rhombohedral NaYS$_{2}$(0001) on a monoclinic Zn$_{3}$Mo$_{2}$O$_{9}$(001) substrate was studied in r²SCAN+rVV10 with HSE06 band edges, where its valence band step from the substrate to the film equals 1.54 eV and its conduction band step from the substrate to the film equals 0.320 eV.
Within r2SCAN meta-GGA, rhombohedral Ag1 Cl1 O2 Sr2 in R$\bar{3}$m is found to have an atomic volume of 22 Å³/atom.
Within r²SCAN+U, Tl4PaNp3O12 in R-3 is found to have a d$_{NN}$(Np–O) of 2.01 Å, a d$_{NN}$(Pa–O) of 2.18 Å and a d$_{NN}$(Tl–O) of 3.05 Å.
hexagonal Ba1 Ca3 Pd1 (10$\bar{1}$0) in P6$_{3}$/mmc (14.1 Å thick) was studied in optB88-vdW (remark: doubtful: it includes the strain energy of another functional's geometry), where its surface energy equals 0.4 J m⁻².
rhombohedral Ca1 F6 Mn1 in R$\bar{3}$ was studied in HSE06 hybrid DFT (remark: doubtful: two programs disagree under PBEsol), where its atomic volume equals 16 Å³/atom.
Ti2O2N in C2/m was studied in DFT (PBEsol), where its compression modulus equals 210 GPa.
Within r²SCAN+rVV10 with HSE06 band edges, Pm substituting for Sr (Pm$_{Sr}$) in orthorhombic As2 Mg1 Sr2 in Cmc2$_{1}$ (Wyckoff 4a (0, 0.04, 0), at the chemical potential limit that most favors the defect) is found to have a formation energy at the VBM for charge state +1 of -0.74 eV and a formation energy at the VBM for charge state 0 of 1.08 eV.
MgTi2Rh3 in P4/mmm was studied in r2SCAN meta-GGA, where its interband contribution to ε$_{2}$ at 0.5 eV equals 73, its interband contribution to ε$_{2}$ at 0.75 eV equals 43, its interband contribution to ε$_{2}$ at 1 eV equals 31, its interband contribution to ε$_{2}$ at 1.25 eV equals 28, its interband contribution to ε$_{2}$ at 1.5 eV equals 24 and its interband contribution to ε$_{2}$ at 2 eV equals 17.
tetragonal Co8 H15 Li13 Ni8 in I4/mmm was studied in r2SCAN meta-GGA, where its density ρ equals 4.54 g/cm³, its energy above the lowest-energy combination of other phases equals 52 meV per atom, its cohesion energy equals 3.22 eV atom⁻¹ and its D(E$_{F}$) equals 0.33 per eV per atom.
Within r2SCAN meta-GGA, orthorhombic C1 Nb3 Pd1 in Cmcm is found to have a density of states at the Fermi level of 0.75 per eV per atom.
When Ba3Ge4 (P42/mnm) is measured, the volume is 31.93 Å³/atom (diffraction). Within r2SCAN meta-GGA, beta-Ba3Ge4 in P42/mnm is found to have an atomic volume of 32 Å³/atom.
rhombohedral Ge1 In1 Te3 in R$\bar{3}$ was studied in r²SCAN+rVV10, where its effective mass of electrons in the (001) plane equals 0.18 m_e and its electron mass parallel to the c-axis equals 0.31 m_e.